Simulation summary

CdHg₂Te₃ (Cmc2₁)
functional: r2SCAN+rVV10
volume per atom: 34.7 A^3/atom

Zr₄BTe₄(010) slab (C2/m), 5.6 Å film
functional: N12
remark: doubtful: it includes the strain energy of another functional's geometry
E_surf: 1.09 J m⁻²

AlGa₃P₄ (P4̄3m), at 300 K
functional: DFT-r2SCAN
ω at 50% κph accumulation: 62 cm⁻¹
ω at 90% κph accumulation: 116 cm⁻¹

AlCs₂F₅ (P4/mmm)
functional: WC
volume per atom: 20.5 A^3/atom
experiment: AlCs2F5 (Pmn21): volume 19.29 Å³/atom (295 K, diffraction)